Calculated properties

r2SCAN run on hexagonal F3 Sc1 [#191] finished: shear elastic modulus = 36.6 GPa, Young's modulus = 93.9 GPa, Poisson ratio (ν) = 0.28, density = 2.37 g/cm3, bulk modulus = 71.4 GPa, universal anisotropic index = 3.0 [experimental value: F3 Sc1 (Pm-3m): bulk modulus 61 GPa (290 K, neutron powder diffraction); F3 Sc1 (rhombohedral): density 2.5 g/cm³]
Boltzmann equation in the hybrid HSE06 run on V4O7F5 [P1] (remark: without scattering by spins) finished: lattice thermal conductivity anisotropy κ_max/κ_min at 300 K (HSE06) = 1.45, smallest principal value of the lattice thermal conductivity tensor at 300 K (HSE06) = 2.19 W/(m·K), direction-averaged lattice thermal conductivity κ_lat at 300 K from the HSE06 phonon BTE = 2.76 W/(m·K)
r2SCAN run on CuScF5 [C2/c], at 300 K finished: frequency at which the normalised accumulated lattice thermal conductivity for 100 nm crystallites reaches 50% = 96 cm⁻¹, frequency at which the normalised accumulated lattice thermal conductivity for 100 nm crystallites reaches 90% = 360 cm⁻¹
r2SCAN run on Sc5Ru4Au [P4/mmm] finished: plasma frequency = 5.00 eV, rms Fermi velocity ⟨v_F²⟩^(1/2) = 5.83 ×10⁵ m/s, ρ_0λ product = 12.4 ×10⁻¹⁶ Ω m², smallest principal plasma frequency = 4.45 eV, maximum plasma energy ħω_p = 5.94 eV, ρ_0λ along the best axis = 9.87 ×10⁻¹⁶ Ω m²
r2SCAN with spin–orbit coupling run on SrBiO3 [C2/c] (remark: The undoped crystal's own electrons and holes change the coefficient by 10 μV/K or more up to 10¹⁸ per cm³ at 600 K and up to 10¹⁹ at 900 K, and the second set's often at heavier doping and lower temperature too. Those values, of which some even have their sign reversed, hang on the gap, and on giving electrons and holes the same relaxation time. r2SCAN usually makes a gap too narrow. HSE06 gives these bands a gap of 1.29 eV) finished: intrinsic Seebeck coefficient at 600 K with DOS scattering = -693 μV K⁻¹, intrinsic Seebeck coefficient at 900 K with DOS scattering = -466 μV K⁻¹
r2SCAN+U run on monoclinic Mg4 O9 W2 [#15] finished: O rms displacement from equilibrium along a, ⟨u_a²⟩^(1/2), at 298 K = 0.075 Å, √⟨u_b²⟩ of O at 298 K = 0.071 Å, rms displacement of O along c at 298 K = 0.079 Å
HSE06 with spin–orbit coupling run on monoclinic Cu2 Se2 Sn1 Te2 Zn1 [#5] finished: ratio of electrical conductivity to relaxation time along the highest-conductivity axis at 300 K without doping = 6.8e-05 ×10¹⁸ per Ω m s, ratio of electrical conductivity to relaxation time along the highest-conductivity axis at 600 K without doping = 0.028 ×10¹⁸ per Ω m s, ratio of electrical conductivity to relaxation time along the highest-conductivity axis at 900 K without doping = 0.28 ×10¹⁸ per Ω m s, second-highest principal conductivity over scattering time at 300 K without doping = 5.9e-05 ×10¹⁸ per Ω m s, second-highest principal conductivity over scattering time at 600 K without doping = 0.025 ×10¹⁸ per Ω m s, second-highest principal conductivity over scattering time at 900 K without doping = 0.26 ×10¹⁸ per Ω m s
r2SCAN run on tetragonal B1 F5 Li2 [#141] (remark: without LO-TO splitting) finished: highest phonon wavenumber at q = 0 (without LO–TO splitting) = 1106 cm⁻¹